{"compound": "barium arsenide Ba₂As", "space_group": "I4/mmm, no. 139", "method": "PBEsol", "remark": "doubtful", "a [angstrom]": 4.904, "lab value": "a = 5.13, c = 17.36 Å (diffraction)"}
{"compound": "In₂Ga₄P₅As", "space_group": "P3m1, no. 156", "method": "r2SCAN", "a [angstrom]": 3.986, "lattice parameter c [angstrom]": 19.60}
{"compound": "zirconium silicide ZrSi₂", "space_group": "C2/c, no. 15", "system": "Bi dopant on a Si site (Bi_Si) (next to 4 Si and 4 Zr), 1 in 20", "method": "r2SCAN", "a [angstrom]": 3.730, "lattice parameter b [angstrom]": 14.99, "lattice parameter c [angstrom]": 3.695, "average distance from the dopant site to its 8 nearest neighbors [angstrom]": 2.863, "relative change in mean atomic volume [%]": 2.763}
{"compound": "FeSeS", "space_group": "P2₁3, no. 198", "method": "HSE06", "a [angstrom]": 5.608, "density [g/cm^3]": 6.284, "average nearest-neighbor distance ⟨dNN⟩ [angstrom]": 2.264, "shortest interatomic distance [angstrom]": 2.244}
{"compound": "barium bismuth oxide Ba₂Bi₂O₅", "space_group": "Ima2, no. 46", "system": "-4.5% biaxial strain in the (001) plane", "method": "HSE06", "a [angstrom]": 15.29, "lattice parameter b [angstrom]": 6.284, "lattice parameter c [angstrom]": 7.009, "density [g/cm^3]": 7.621, "average nearest-neighbor distance ⟨dNN⟩ [angstrom]": 2.169, "d_min(Bi–first shell) [angstrom]": 2.030}
{"compound": "MgAgAs-type HfNiSn", "method": "B3LYP", "a [angstrom]": 6.142, "lab value": "a = 6.08 Å (half-Heusler, MgAgAs type)"}
{"compound": "Co6N", "space_group": "P-31m", "system": "spins alternating (0001) planes", "method": "PBEsol", "a [angstrom]": 4.309, "lattice parameter c [angstrom]": 4.180, "density [g/cm^3]": 9.082, "average nearest-neighbor distance ⟨dNN⟩ [angstrom]": 1.827}
{"compound": "HfMoS₃Te", "space_group": "P3m1, no. 156", "system": "at 0.5 GPa", "method": "r²SCAN+D3(BJ)", "a [angstrom]": 3.358, "lattice parameter c [angstrom]": 12.90, "density [g/cm^3]": 6.567, "average nearest-neighbor distance ⟨dNN⟩ [angstrom]": 2.531, "d_min(S–first shell) [angstrom]": 2.448, "maximum first-shell bond length around sulfur [angstrom]": 2.465}
{"compound": "barium manganese oxide BaMnO₃", "space_group": "P6₃mc, no. 186", "method": "RPBE", "a [angstrom]": 5.851, "lattice parameter c [angstrom]": 4.913, "lab value": "a = 5.672 Å (α, BaNiO3 type, X-ray diffraction)"}
{"compound": "intermetallic Ga₇Al₃", "space_group": "P1̄, no. 2", "method": "r2SCAN", "a [angstrom]": 3.946, "lattice parameter b [angstrom]": 5.860, "lattice parameter c [angstrom]": 7.875}
{"compound": "rocksalt SnS", "system": "at 1.5 GPa", "method": "PBEsol", "a [angstrom]": 5.701, "density [g/cm^3]": 5.406, "average nearest-neighbor distance ⟨dNN⟩ [angstrom]": 2.850, "minimum distance from Sn to any other atom [angstrom]": 2.850, "lab value": "SnS (NaCl type, Fm-3m) at ambient pressure: a = 5.8 Å (298 K); SnS (herzenbergite, Pnma) at ambient pressure: density 5.22 g/cm³"}
{"compound": "Li2GaAlO4", "space_group": "I-4", "method": "HSE06", "a [angstrom]": 4.431, "lattice parameter c [angstrom]": 8.489, "density [g/cm^3]": 3.479, "average nearest-neighbor distance ⟨dNN⟩ [angstrom]": 1.832}
{"compound": "Cu6GaSb", "space_group": "Pmm2", "system": "at 10 GPa", "method": "r2SCAN", "a [angstrom]": 4.146, "lattice parameter b [angstrom]": 5.329, "lattice parameter c [angstrom]": 4.510, "density [g/cm^3]": 9.544, "average nearest-neighbor distance ⟨dNN⟩ [angstrom]": 2.532, "d_min(Ga–first shell) [angstrom]": 2.534}
{"compound": "delafossite CuAlO₂", "space_group": "R3̄m, no. 166", "system": "Se dopant on an Al site (Se_Al), 1 in 7", "method": "r2SCAN", "a [angstrom]": 2.930, "lattice parameter c [angstrom]": 16.89, "average distance from the dopant site to its 6 nearest neighbors [angstrom]": 2.156, "relative change in mean atomic volume [%]": 5.713}
{"compound": "TiAl3-type VPt₃", "method": "r2SCAN", "a [angstrom]": 3.861, "lattice parameter c [angstrom]": 7.904, "density [g/cm^3]": 17.93, "average nearest-neighbor distance ⟨dNN⟩ [angstrom]": 2.730, "d_min(Pt–first shell) [angstrom]": 2.730, "maximum first-shell bond length around platinum [angstrom]": 2.762, "lab value": "a = 3.861, c = 7.824 Å (diffraction)"}
{"compound": "intermetallic Ta₃Ru", "space_group": "Fm3̄m, no. 225", "system": "Ag dopant on a Ru site (Ag_Ru), 1 in 8", "method": "r2SCAN", "a [angstrom]": 6.445, "average distance from the dopant site to its 8 nearest neighbors [angstrom]": 2.845, "relative change in mean atomic volume [%]": 0.746}
{"compound": "CsVO3", "space_group": "Pbcm", "method": "optB86b-vdW", "a [angstrom]": 5.398, "lattice parameter b [angstrom]": 12.143, "lattice parameter c [angstrom]": 5.797, "lab value": "a = 5.393, b = 12.249, c = 5.786 Å (diffraction, on the paper's own axes)"}
{"compound": "strontium titanium hydride SrTiH₄", "space_group": "R3̄m, no. 166", "method": "PBEsol", "a [angstrom]": 3.473, "lattice parameter c [angstrom]": 17.86, "density [g/cm^3]": 3.725, "average nearest-neighbor distance ⟨dNN⟩ [angstrom]": 1.990}
{"compound": "magnesium cadmium zinc telluride MgCd₄Zn₂Te₇", "space_group": "Imm2, no. 44", "method": "r2SCAN", "a [angstrom]": 4.523, "lattice parameter b [angstrom]": 4.527, "lattice parameter c [angstrom]": 45.17, "density [g/cm^3]": 5.378, "average nearest-neighbor distance ⟨dNN⟩ [angstrom]": 2.758, "d_min(Zn–first shell) [angstrom]": 2.681}
{"compound": "NaBaTiBiO₆", "space_group": "F4̄3m, no. 216", "method": "HSE06", "a [angstrom]": 8.063, "density [g/cm^3]": 6.502, "average nearest-neighbor distance ⟨dNN⟩ [angstrom]": 2.147, "d_min(Ba–first shell) [angstrom]": 2.851, "maximum first-shell bond length around barium [angstrom]": 2.851}
{"compound": "Zn2HgTe3", "space_group": "P1", "system": "-2.4% uniaxial strain along [001]", "method": "r2SCAN", "a [angstrom]": 4.388, "lattice parameter b [angstrom]": 7.784, "lattice parameter c [angstrom]": 10.53, "density [g/cm^3]": 7.152, "average nearest-neighbor distance ⟨dNN⟩ [angstrom]": 2.666, "d_min(Hg–first shell) [angstrom]": 2.733}
{"compound": "Cs3ClBr2", "space_group": "P-3m1", "method": "HSE06", "a [angstrom]": 5.121, "lattice parameter c [angstrom]": 12.57, "density [g/cm^3]": 3.456, "average nearest-neighbor distance ⟨dNN⟩ [angstrom]": 3.606}
{"compound": "copper tin zinc oxide CuSnZn₂O₄", "space_group": "Imm2, no. 44", "system": "at 8 GPa", "method": "rev-vdW-DF2", "a [angstrom]": 5.499, "lattice parameter b [angstrom]": 5.504, "lattice parameter c [angstrom]": 6.525, "density [g/cm^3]": 6.339, "average nearest-neighbor distance ⟨dNN⟩ [angstrom]": 2.008, "d_min(O–first shell) [angstrom]": 1.968}
{"compound": "CsAlSe3", "space_group": "Cc", "method": "HSE06", "remark": "doubtful: two programs disagree under PBEsol", "a [angstrom]": 8.373, "maximum first-shell bond length around cesium [angstrom]": 4.070}
{"compound": "intermetallic CrRh₃", "space_group": "Pm3̄m, no. 221", "system": "Ru dopant on a Rh site (Ru_Rh), 1 in 24", "method": "r2SCAN", "remark": "doubtful", "a [angstrom]": 3.786, "average distance from the dopant site to its 12 nearest neighbors [angstrom]": 2.669, "relative change in mean atomic volume [%]": 0.033}
{"compound": "orthorhombic SrCuO₂", "system": "Si dopant on a Cu site (Si_Cu), 1 in 8", "method": "r2SCAN", "a [angstrom]": 3.724, "lattice parameter b [angstrom]": 15.67, "lattice parameter c [angstrom]": 3.962, "average distance from the dopant site to its 4 nearest neighbors [angstrom]": 1.635, "relative change in mean atomic volume [%]": 1.405}
{"compound": "sodium zirconium bismuth telluride NaZr₂BiTe₂", "space_group": "R3̄m, no. 166", "system": "at 4.5 GPa", "method": "r2SCAN", "a [angstrom]": 4.115, "lattice parameter c [angstrom]": 31.92, "density [g/cm^3]": 7.127, "average nearest-neighbor distance ⟨dNN⟩ [angstrom]": 2.937, "d_min(Na–first shell) [angstrom]": 3.067, "maximum first-shell bond length around sodium [angstrom]": 3.067}
{"compound": "Ba6Mg15Mn8", "space_group": "Fm-3m", "method": "PBE", "a [angstrom]": 14.62}
{"compound": "spinel Ni₃S₄", "method": "BEEF-vdW", "a [angstrom]": 9.530, "lab value": "a = 9.489 Å (spinel)"}
{"compound": "calcium aluminum oxide CaAl₂O₄", "space_group": "P2₁/m, no. 11", "system": "Rh dopant on a Ca site (Rh_Ca), 1 in 4", "method": "HSE06", "a [angstrom]": 5.543, "lattice parameter b [angstrom]": 3.750, "lattice parameter c [angstrom]": 7.022, "average distance from the dopant site to its 7 nearest neighbors [angstrom]": 2.406, "relative change in mean atomic volume [%]": -0.873}
{"compound": "palladium telluride PdTe₂", "space_group": "Pa3̄, no. 205", "method": "r2SCAN", "a [angstrom]": 6.666, "density [g/cm^3]": 8.108, "average nearest-neighbor distance ⟨dNN⟩ [angstrom]": 2.759, "lab value": "PdTe2 (Cd(OH)2 (C6) type, P-3m1): density 8.33 g/cm³ (single crystal, pycnometry)"}
{"compound": "cesium bismuth sulfide CsBiS₂", "space_group": "R3̄m, no. 166", "method": "HSE06", "a [angstrom]": 4.182, "lattice parameter c [angstrom]": 24.20, "density [g/cm^3]": 5.519, "average nearest-neighbor distance ⟨dNN⟩ [angstrom]": 3.012}